| Crystal | Space group | System | Method | Remark | Result | lab value |
|---|---|---|---|---|---|---|
| h-boron nitride | - | N_{i} | DD-RSH-CAM | - | ZPL energy for electron capture by the 0 charge state 3.75 eV; Franck–Condon relaxation energy on electron trapping by the 0 charge state 1.37 eV; luminescence band maximum for radiative capture of an electron by the defect with charge 0 2.38 eV; free-to-bound emission linewidth at 300 K (electron capture in charge state 0) 0.84 eV | - |
| intermetallic ScNi5 | P6/mmm, hexagonal | (10-11) slab, outermost layer ScNi2, subsurface Ni and, on the other side, outermost layer Ni, subsurface Ni and Ni | DFT-r2SCAN | - | average surface energy of the two slab faces 2.22 J/m^2; average of the principal surface stresses (mean of both faces, tension positive) 1.7 N/m | - |
| Li3FeVP4O14 | P1, triclinic | - | r2SCAN+U | - | theoretical direct gap Eg^dir 1.77 eV | - |
| Ba3P3O10Cl | Pca2_1, orthorhombic | - | rev-vdW-DF2 | - | lattice parameter a 14.230 Å; length of lattice vector b 5.586 Å; unit cell dimension c 14.201 Å | a = 14.277, b = 5.597, c = 14.159 Å (293 K, diffraction, on the paper's own axes) |
| intermetallic AgInAu2 | Pmm2, orthorhombic | - | DFT-r2SCAN | - | formation energy -0.10 eV/atom | - |
| copper indium gallium telluride (Cu2InGaTe4) | I-42m, tetragonal | for T = 600 K | r2SCAN+rVV10 | - | κL ∥ a (within one 100 nm grain) 2.5 W m-1 K-1; b-axis κph within one 100 nm crystallite 2.5 W m-1 K-1; lattice thermal conductivity along the c axis within a single 100 nm grain 1.9 W m-1 K-1 | - |
| intermetallic VCo3Ga2 | Cmmm, orthorhombic | - | DFT-PBEsol | - | net magnetization 0.31 Bohr magnetons per atom | - |
| lithium strontium ruthenium oxide (LiSr3RuO6) | R-3c, rhombohedral | - | DFT-HSE06 | - | theoretical direct gap Eg^dir 2.93 eV | - |
| indium arsenide (In2As) | P-3m1, trigonal | - | r2SCAN+rVV10 | - | absolute value of eQV_zz/h at the arsenic nucleus 25.2 MHz; maximum arsenic nuclear quadrupole resonance (NQR) frequency 12.6 MHz | - |
| strontium thioaluminate | Fddd, orthorhombic | V_{S}, Wyckoff position 32h (0.0, 0.25, 0.67) | DD-RSH-CAM | further charges may be stable | E(2+/0) - E_VBM 2.76 eV; E_CBM - E(2+/0) 2.96 eV; E(0/-) - E_VBM 4.78 eV; E_CBM - E(0/-) 0.94 eV; E(-/2-) - E_VBM 5.00 eV; E_CBM - E(-/2-) 0.72 eV | - |
| dwornikite (NiSO4·H2O) | - | - | r2SCANh | - | lattice parameter a 6.749 Å; length of lattice vector b 7.663 Å; unit cell dimension c 7.384 Å; unit-cell angle β 116.79 deg | a = 6.829, b = 7.605, c = 7.463 Å (monoclinic kieserite type (alpha), single crystal, 293 K, C2/c setting, single-crystal XRD, on the paper's own axes) |
| intermetallic TiAu | P4/mmm, tetragonal | (101) slab, outermost layer TiAu, subsurface TiAu | DFT-r2SCAN | - | vertical relaxation of surface gold (negative towards the centre of the slab) -0.02 Å; vertical relaxation of surface titanium (negative towards the centre of the slab) -0.10 Å | - |
| ZnCs2Ge3Se8 | P2_12_12_1, orthorhombic | - | revTPSS | - | cell volume per atom 32.5 Å^3/atom | volume = 30.14 Å³/atom (293 K, diffraction) |
| L12 Co3Nb | - | - | DFT-r2SCAN | - | formation energy 0.00 eV/atom | Co3Nb (phase not stated): formation enthalpy = -14.1 kcal/mol (298 K) |
| LaMn3Ti4O12 | Im-3 | - | r2SCAN+U | - | Ti quadrupolar asymmetry parameter ηQ 0.00; absolute value of eQV_zz/h at the titanium nucleus 11.3 MHz; maximum titanium nuclear quadrupole resonance (NQR) frequency 2.42 MHz; Vzz at the O nucleus -1.02 ×10²¹ V/m²; O quadrupolar asymmetry parameter ηQ 0.36; absolute value of eQV_zz/h at the oxygen nucleus 0.630 MHz | - |
| potassium thallium plutonium oxide (K4TlPu3O12) | Fmmm, orthorhombic | - | DFT-HSE06 | - | theoretical direct gap Eg^dir 1.54 eV | - |